Simulation summary

| crystal | symmetry | system | functional | remark | result | observed |
|---|---|---|---|---|---|---|
| Al5Ca3 | P63/mmc, hexagonal | - | r²SCAN | - | E_hull 25 meV per atom; cohesive energy per atom 3.35 eV per atom; total density of states (TDOS) at EF 0.31 per eV per atom; unrenormalised electronic heat capacity coefficient 5.92 mJ/(mol K²); ρ 2.26 g cm⁻³ | - |
| a-Ta11.4Hf10.8Ge6.8W1.8O69.2 | - | - | r²SCAN+rVV10 | a learned potential made the glass | phonon entropy Sph (T = 300 K) 2.42 k_B per atom; phonon zero-point energy 72.4 meV per atom | - |
| ZnIr2La4 | Cm, monoclinic | - | r²SCAN | - | E_hull 51 meV per atom; cohesive energy per atom 5.09 eV per atom; total density of states (TDOS) at EF 0.74 per eV per atom; unrenormalised electronic heat capacity coefficient 12.18 mJ/(mol K²); ρ 8.28 g cm⁻³; formation enthalpy with spin-orbit coupling -0.582 eV per atom | - |
| CuCo3CaB | P6/mmm, hexagonal | - | PBEsol+DMFT | - | electronic specific heat coefficient 43.260 mJ/(mol K²) | - |
| Y2MgN | P63/mmc | - | r²SCAN | - | E_hull 112 meV per atom; cohesive energy per atom 4.61 eV per atom; total density of states (TDOS) at EF 0.40 per eV per atom; unrenormalised electronic heat capacity coefficient 3.76 mJ/(mol K²); ρ 4.06 g cm⁻³ | - |
| PtPdGe2 | Pmc21, orthorhombic | - | r²SCAN | - | E_hull 13 meV per atom; cohesive energy per atom 4.83 eV per atom; total density of states (TDOS) at EF 0.26 per eV per atom; unrenormalised electronic heat capacity coefficient 2.44 mJ/(mol K²); ρ 11.38 g cm⁻³; formation enthalpy with spin-orbit coupling -0.432 eV per atom | - |
| LaBa3Sb2O9 | P-3m1, trigonal | - | r²SCAN | - | E_hull 70 meV per atom; cohesive energy per atom 5.31 eV per atom; total density of states (TDOS) at EF 0.09 per eV per atom; unrenormalised electronic heat capacity coefficient 3.3 mJ/(mol K²); ρ 6.50 g cm⁻³; formation enthalpy with spin-orbit coupling -2.590 eV per atom | - |
| MoW2NbS8 | Pmm2, orthorhombic | strained +2.4% in shear between [001] and [100] | PBEsol+DMFT | - | electronic specific heat coefficient 6.80 mJ/(mol K²) | - |
| PtRhTa | P63/mmc, hexagonal | - | PBEsol+DMFT | - | electronic specific heat coefficient 1.968 mJ/(mol K²) | - |
| InZn3Cu4La2 | P-4m2, tetragonal | - | r²SCAN | - | E_hull 72 meV per atom; cohesive energy per atom 3.29 eV per atom; total density of states (TDOS) at EF 0.60 per eV per atom; unrenormalised electronic heat capacity coefficient 14.1 mJ/(mol K²); ρ 7.37 g cm⁻³ | - |
| La2Pt4AuGe3 | P-4m2 | - | r²SCAN | - | E_hull 60 meV per atom; cohesive energy per atom 5.49 eV per atom; total density of states (TDOS) at EF 0.45 per eV per atom; unrenormalised electronic heat capacity coefficient 10.7 mJ/(mol K²); ρ 12.26 g cm⁻³; formation enthalpy with spin-orbit coupling -0.912 eV per atom | - |
| Ti2LaCaO6 | Pmn21, orthorhombic | - | r²SCAN | - | E_hull 0.0 meV per atom; cohesive energy per atom 6.75 eV per atom; total density of states (TDOS) at EF 0.27 per eV per atom; unrenormalised electronic heat capacity coefficient 6.4 mJ/(mol K²); ρ 5.23 g cm⁻³ | - |
| Zn4Co3Fe | P4/mmm, tetragonal | same cell size and shape as FeCo3Al4 | PBEsol+DMFT | - | electronic specific heat coefficient 79.208 mJ/(mol K²) | - |
| MgSb2Se4 | C2/m, monoclinic | - | r²SCAN+rVV10 | - | heat capacity at constant volume (50 K) 70.7 J/(mol K); heat capacity at constant volume (100 K) 126.7 J/(mol K); heat capacity at constant volume (200 K) 159.6 J/(mol K); heat capacity at constant volume (298 K) 167.3 J/(mol K); heat capacity at constant volume (600 K) 172.9 J/(mol K); heat capacity at constant volume (1000 K) 173.6 J/(mol K) | - |
| A15 AuV3 | - | - | PBEsol+DMFT | - | electronic specific heat coefficient 38.248 mJ/(mol K²) | - |
| B2 ruthenium monosilicide (RuSi) | - | - | GGA-PBEsol | - | mean linear expansion coefficient α at room temperature 7.764 10⁻⁶/K; overall Grueneisen parameter (T = 300 K) 2.195; Cp (300 K) 44.70 J/(mol K); entropy at 298.15 K 46.48 J/(mol K) | - |
| Ga4In3Sr11 | Fm-3m, cubic | - | r²SCAN | - | phonon contribution to the entropy (T = 50 K) 169 J/(mol K); phonon contribution to the entropy (T = 100 K) 403 J/(mol K); phonon contribution to the entropy (T = 200 K) 691 J/(mol K); phonon contribution to the entropy (T = 298 K) 866 J/(mol K); phonon contribution to the entropy (T = 600 K) 1175 J/(mol K); phonon contribution to the entropy (T = 1000 K) 1404 J/(mol K) | - |
| HgMgSeS | R3m, rhombohedral | - | r²SCAN+rVV10 | - | heat capacity at constant volume (50 K) 34.8 J/(mol K); heat capacity at constant volume (100 K) 62.0 J/(mol K); heat capacity at constant volume (200 K) 85.6 J/(mol K); heat capacity at constant volume (298 K) 92.8 J/(mol K); heat capacity at constant volume (600 K) 98.0 J/(mol K); heat capacity at constant volume (1000 K) 99.2 J/(mol K) | - |
| a-Hf20.5Nb11O68.5 | - | - | r²SCAN+rVV10 | a learned potential made the glass | phonon entropy Sph (T = 300 K) 2.36 k_B per atom; phonon zero-point energy 69.7 meV per atom | - |
| SnP2Se6 | R3, rhombohedral | - | r²SCAN+rVV10 | - | phonon contribution to the entropy (T = 50 K) 51.3 J/(mol K); phonon contribution to the entropy (T = 100 K) 128.7 J/(mol K); phonon contribution to the entropy (T = 200 K) 243.0 J/(mol K); phonon contribution to the entropy (T = 298 K) 322.2 J/(mol K); phonon contribution to the entropy (T = 600 K) 470.7 J/(mol K); phonon contribution to the entropy (T = 1000 K) 584.1 J/(mol K) | - |
| Mo3W4 | C2/m, monoclinic | - | r²SCAN | - | E_hull 5 meV per atom; cohesive energy per atom 6.97 eV per atom; total density of states (TDOS) at EF 0.47 per eV per atom; unrenormalised electronic heat capacity coefficient 7.70 mJ/(mol K²); ρ 15.37 g cm⁻³; formation enthalpy with spin-orbit coupling 0.007 eV per atom | - |
| ZnPtHf2 | Amm2, orthorhombic | - | r²SCAN | - | E_hull 50 meV per atom; cohesive energy per atom 5.65 eV per atom; total density of states (TDOS) at EF 0.71 per eV per atom; unrenormalised electronic heat capacity coefficient 6.68 mJ/(mol K²); ρ 13.94 g cm⁻³; formation enthalpy with spin-orbit coupling -0.688 eV per atom | - |
| Au4Pt3Ca2 | Fmmm, orthorhombic | - | r²SCAN | - | E_hull 2 meV per atom; cohesive energy per atom 4.54 eV per atom; total density of states (TDOS) at EF 0.28 per eV per atom; unrenormalised electronic heat capacity coefficient 5.94 mJ/(mol K²); ρ 14.15 g cm⁻³; formation enthalpy with spin-orbit coupling -0.650 eV per atom | - |
| Y14ScIn | P4/mmm | - | r²SCAN | - | E_hull 77 meV per atom; cohesive energy per atom 4.02 eV per atom; total density of states (TDOS) at EF 0.84 per eV per atom; unrenormalised electronic heat capacity coefficient 31.7 mJ/(mol K²); ρ 4.58 g cm⁻³ | - |
| CoNi2In3 | P-3m1 | - | PBEsol+DMFT | - | electronic specific heat coefficient 17.322 mJ/(mol K²) | - |
| Hg2AgCs2Br8 | C2/m, monoclinic | - | r²SCAN+rVV10 | - | E_hull 20 meV per atom; cohesive energy per atom 2.38 eV per atom; total density of states (TDOS) at EF 0.17 per eV per atom; unrenormalised electronic heat capacity coefficient 5.3 mJ/(mol K²); ρ 5.42 g cm⁻³; formation enthalpy with spin-orbit coupling -0.984 eV per atom | - |
| Sr3WO6 (tristrontium tungstate) | P21/c, monoclinic | - | r²SCAN | - | heat capacity at constant volume (50 K) 47 J/(mol K); heat capacity at constant volume (100 K) 104 J/(mol K); heat capacity at constant volume (200 K) 171 J/(mol K); heat capacity at constant volume (298 K) 203 J/(mol K); heat capacity at constant volume (600 K) 235 J/(mol K); heat capacity at constant volume (1000 K) 244 J/(mol K) | - |
| PdMnTe4 | P2/m, monoclinic | - | r²SCAN+rVV10 | - | E_hull 25 meV per atom; cohesive energy per atom 3.34 eV per atom; total density of states (TDOS) at EF 0.41 per eV per atom; unrenormalised electronic heat capacity coefficient 5.82 mJ/(mol K²); ρ 7.30 g cm⁻³; formation enthalpy with spin-orbit coupling -0.353 eV per atom | - |
| La2Pd2Si | Immm | - | PBEsol+DMFT | - | electronic specific heat coefficient 4.785 mJ/(mol K²) | - |
| K3CaCr2Cl9 | P-3m1 | - | r²SCAN+U+rVV10 | - | E_hull 62 meV per atom; total density of states (TDOS) at EF 0.06 per eV per atom; unrenormalised electronic heat capacity coefficient 2.0 mJ/(mol K²); ρ 2.50 g cm⁻³ | - |
| Al2CuRh4Sc | P4/mmm, tetragonal | - | r²SCAN | - | E_hull 12 meV per atom; cohesive energy per atom 5.50 eV per atom; total density of states (TDOS) at EF 0.37 per eV per atom; unrenormalised electronic heat capacity coefficient 7.04 mJ/(mol K²); ρ 8.62 g cm⁻³ | - |
| LaIrSi | P21/c | - | r²SCAN | - | E_hull 53 meV per atom; cohesive energy per atom 6.29 eV per atom; total density of states (TDOS) at EF 0.35 per eV per atom; unrenormalised electronic heat capacity coefficient 2.49 mJ/(mol K²); ρ 9.13 g cm⁻³; formation enthalpy with spin-orbit coupling -1.036 eV per atom | LaIrSi (P213): Sommerfeld coefficient = 2.799 mJ/(mol K²) (at a low temperature, from the heat capacity, on a polycrystal) |